formula, space group, functional, result, lab value
B20 CoSi, #198, PBEsol+DMFT, Sommerfeld coefficient γ 0.964 mJ/(mol K²), Sommerfeld coefficient 1.3 mJ/(mol K²)
Ga2AsP, Cm, DFT-PBEsol, orientation-averaged linear thermal expansion coefficient αL(300 K) 4.972 10⁻⁶/K; mean Gruneisen parameter ⟨γ⟩ (300 K) 0.649; Cp(300 K) 90.56 J/(mol K); entropy (298.15 K) 119.68 J/(mol K), "GaP0.5As0.5 (alloy, F-43m): linear thermal expansion coefficient 5.91 10⁻⁶/K (lattice constant measurements)"
Ca3Cu3Mg, #63, DFT-r2SCAN, energy above hull (E_hull) 18 meV per atom; cohesive energy of the solid 2.90 eV per atom; density of states at the Fermi level 0.56 per eV per atom; unenhanced Sommerfeld coefficient γ 9.17 mJ/(mol K²); crystal density 3.43 g/cm3, -
CoPt3Rh2, #65, PBEsol+DMFT, Sommerfeld coefficient γ 59.028 mJ/(mol K²), -
FePd12Sn3, #123, DFT-r2SCAN, energy above hull (E_hull) 14 meV per atom; cohesive energy of the solid 4.38 eV per atom; density of states at the Fermi level 0.42 per eV per atom; unenhanced Sommerfeld coefficient γ 16.0 mJ/(mol K²); crystal density 11.22 g/cm3; SOC-corrected formation energy -0.396 eV per atom, -
Al2In2Sr3, #12, DFT-r2SCAN, energy above hull (E_hull) 24 meV per atom; cohesive energy of the solid 2.91 eV per atom; density of states at the Fermi level 0.41 per eV per atom; unenhanced Sommerfeld coefficient γ 6.72 mJ/(mol K²); crystal density 4.00 g/cm3, -
LiCu2Si, Fm-3m, DFT-PBEsol, lowest Γ-point phonon frequency excluding acoustic modes (imaginary reported as negative) 139.4 1/cm; orientation-averaged linear thermal expansion coefficient αL(300 K) 17.55 10⁻⁶/K; mean Gruneisen parameter ⟨γ⟩ (300 K) 1.969; Cp(300 K) 90.12 J/(mol K); entropy (298.15 K) 107.96 J/(mol K), -
alpha-CaF2, -, DFT-PBEsol, orientation-averaged linear thermal expansion coefficient αL(300 K) 18.28 10⁻⁶/K; mean Gruneisen parameter ⟨γ⟩ (300 K) 1.761; Cp(300 K) 67.53 J/(mol K); entropy (298.15 K) 68.76 J/(mol K), "linear thermal expansion coefficient 18.9 10⁻⁶/K (Kodak Irtran 3), Grüneisen parameter 1.83 (298 K), heat capacity 67.03 J/(mol K), standard entropy 68.5 J/(mol K) (298 K)"
Au3Nb10RuTa2, #47, DFT-r2SCAN, energy above hull (E_hull) 17 meV per atom; cohesive energy of the solid 6.21 eV per atom; density of states at the Fermi level 1.14 per eV per atom; unenhanced Sommerfeld coefficient γ 43.0 mJ/(mol K²); crystal density 11.72 g/cm3; SOC-corrected formation energy -0.190 eV per atom, -
CoMg2Nb2O8, #15, r2SCAN+U, Cv(50 K) 23 J/(mol K); Cv(100 K) 86 J/(mol K); Cv(200 K) 187 J/(mol K); Cv(298 K) 242 J/(mol K); Cv(600 K) 299 J/(mol K); Cv(1000 K) 315 J/(mol K), -
Sb4ScY3, #65, r2SCAN+rVV10, energy above hull (E_hull) 14 meV per atom; cohesive energy of the solid 4.88 eV per atom; density of states at the Fermi level 0.13 per eV per atom; unenhanced Sommerfeld coefficient γ 2.40 mJ/(mol K²); crystal density 5.82 g/cm3; SOC-corrected formation energy -1.324 eV per atom, -
Sr5(PO4)3Cl, P63/m, DFT-r2SCAN, vibrational entropy at 50 K 38 J/(mol K); vibrational entropy at 100 K 139 J/(mol K); vibrational entropy at 200 K 319 J/(mol K); vibrational entropy at 298 K 458 J/(mol K); vibrational entropy at 600 K 756 J/(mol K); vibrational entropy at 1000 K 1004 J/(mol K), -
FeNbTe3, #11, r2SCAN+rVV10, Cv(50 K) 48.0 J/(mol K); Cv(100 K) 89.0 J/(mol K); Cv(200 K) 113.5 J/(mol K); Cv(298 K) 119.5 J/(mol K); Cv(600 K) 123.5 J/(mol K); Cv(1000 K) 124.0 J/(mol K), -
PdSbSi, #14, DFT-r2SCAN, energy above hull (E_hull) 90 meV per atom; cohesive energy of the solid 4.02 eV per atom; density of states at the Fermi level 0.07 per eV per atom; unenhanced Sommerfeld coefficient γ 0.51 mJ/(mol K²); crystal density 7.24 g/cm3; SOC-corrected formation energy -0.251 eV per atom, -
SbSe4Te, #10, "a learned potential, harmonic, on a structure that the potential relaxed and DFT didn't", edge ratio ν_high/ν_low of the lowest-lying vibrational band gap predicted by an ML potential (1 for a gapless spectrum) 1; ZPE (MLIP) 20.6 meV per atom; vibrational entropy at 298 K by a learned potential 263.4 J/(mol K), -
Fe9Hf2Sc, #166, PBEsol+DMFT, Sommerfeld coefficient γ 162.0 mJ/(mol K²), -